r2SCAN run on Mg3HfNi4 in P4/mmm finished: ΔE_hull = 108 meV/atom, cohesive energy (E_coh) = 3.95 eV atom⁻¹, total DOS at the Fermi energy = 0.42 per eV per atom, unrenormalised electronic heat capacity coefficient = 7.92 mJ/(mol K²), ρ = 6.95 g/cm³, ΔE_f with SOC = -0.191 eV atom⁻¹
r2SCAN run on tetragonal AcHMgSn in P4/nmm finished: ΔE_hull = 0.0 meV/atom, cohesive energy (E_coh) = 3.42 eV atom⁻¹, total DOS at the Fermi energy = 0.03 per eV per atom, unrenormalised electronic heat capacity coefficient = 0.28 mJ/(mol K²), ρ = 6.69 g/cm³, ΔE_f with SOC = -0.712 eV atom⁻¹
r2SCAN run on trigonal Ga6In2Sn in P-3m1 finished: ΔE_hull = 110 meV/atom, cohesive energy (E_coh) = 2.68 eV atom⁻¹, total DOS at the Fermi energy = 0.35 per eV per atom, unrenormalised electronic heat capacity coefficient = 7.38 mJ/(mol K²), ρ = 6.58 g/cm³, ΔE_f with SOC = 0.112 eV atom⁻¹
r²SCAN+U run on tetragonal Fe2O9RuSr3 in P4/mmm finished: ΔE_hull = 37 meV/atom, total DOS at the Fermi energy = 0.06 per eV per atom, unrenormalised electronic heat capacity coefficient = 2.2 mJ/(mol K²), ρ = 5.74 g/cm³
r2SCAN run on orthorhombic Cu3La2Sn6 in Cmcm finished: ΔE_hull = 1 meV/atom, cohesive energy (E_coh) = 4.00 eV atom⁻¹, total DOS at the Fermi energy = 0.30 per eV per atom, unrenormalised electronic heat capacity coefficient = 7.8 mJ/(mol K²), ρ = 7.48 g/cm³, ΔE_f with SOC = -0.446 eV atom⁻¹
r2SCAN run on Mg3MnCo8 in R3m finished: ΔE_hull = 29 meV/atom, cohesive energy (E_coh) = 3.86 eV atom⁻¹, total DOS at the Fermi energy = 0.65 per eV per atom, unrenormalised electronic heat capacity coefficient = 18.5 mJ/(mol K²), ρ = 6.38 g/cm³
r2SCAN run on MgPt7 in Fm-3m finished: ΔE_hull = 0.0 meV/atom, cohesive energy (E_coh) = 5.53 eV atom⁻¹, total DOS at the Fermi energy = 1.14 per eV per atom, unrenormalised electronic heat capacity coefficient = 21.44 mJ/(mol K²), ρ = 18.96 g/cm³, ΔE_f with SOC = -0.337 eV atom⁻¹ [measured: formation enthalpy -211.2 kJ/mol (powder, 298 K, solution calorimetry in liquid tin)]
r2SCAN run on orthorhombic Ca2PtSi3 in Fmmm finished: ΔE_hull = 7 meV/atom, cohesive energy (E_coh) = 4.82 eV atom⁻¹, total DOS at the Fermi energy = 0.33 per eV per atom, unrenormalised electronic heat capacity coefficient = 4.68 mJ/(mol K²), ρ = 4.79 g/cm³, ΔE_f with SOC = -0.835 eV atom⁻¹